DFT (PBEsol) predicts that beta-MgMoO4 (+1.5% axial strain in the [100] direction) has an atomic volume of 13.4 A^3/atom. Experimentally, unstrained MgMoO4 (C2/m) has a volume of 13.23 Å³/atom (293 K, diffraction).
r²SCAN+rVV10 gives Tl3Ce3ScS8 (R-3m) an atomic volume of 28.1 A^3/atom.
r2SCAN meta-GGA predicts that Co4Ni (Immm) (-0.8% biaxial strain in the (100) plane) has an atomic volume of 10.6 A^3/atom.
PBEsol+D3 gives CO2-III (Cmce) (-1.2% uniaxial strain along [100]) an atomic volume of 13.3 A^3/atom. In experiments on unstrained CO2 (Pa-3), the volume is 14.82 Å³/atom (150 K, diffraction).